First-principles data

MnSr6N5 (P6_3/mcm), at 600 K | r²SCAN | frequency at 50% cumulative lattice thermal conductivity: 46 cm^-1 | frequency at 90% cumulative lattice thermal conductivity: 146 cm^-1
VNaSi2O6 pyroxene | PBEsol, Reuss's bound at 300 K, on the crystal relaxed again in that | K_0: 109 GPa [experiment: bulk modulus 114.7 GPa (single crystal, single-crystal XRD in diamond-anvil cell to 11 GPa)]
UAg2TlCl8 (P-1) | r2SCAN+U | hole effective mass at 22° from the b axis: 1.5 m0 | hole effective mass at 17° from the a axis: 6.5 m0 | hole mass 11° off the ab-plane normal: 22 m0
Sn2ReZrS8 (C2/m) | GGA-PBEsol | θ_D from elastic constants: 252.8 K
C2H7Cl2MnNO2 (C2/c) | r2SCAN+U+rVV10 | C44: 10.2 GPa | C55: 6.2 GPa | C66: 4.4 GPa | C15: -0.6 GPa | C25: 0.9 GPa | C35: 2.7 GPa
Sn4ZrS10 (C2/m), 2D slab, 2 layers | PET-OMAD-S+D3(BJ) (machine-learned potential) | cleaving energy: 0.5 J/m2
C2H10O3S (P2_1/c) | r²SCAN | non-SOC r2SCAN band gap: 5.30 eV
BaGeO3 (C2/c) | r²SCAN | V_zz at the Ge nucleus: -12.5 ×10²¹ V/m² | η of the EFG at Ge: 0.74 | size of the Ge NMR quadrupolar coupling C_Q: 59.1 MHz | position of the highest-frequency peak in the germanium NQR spectrum: 9.40 MHz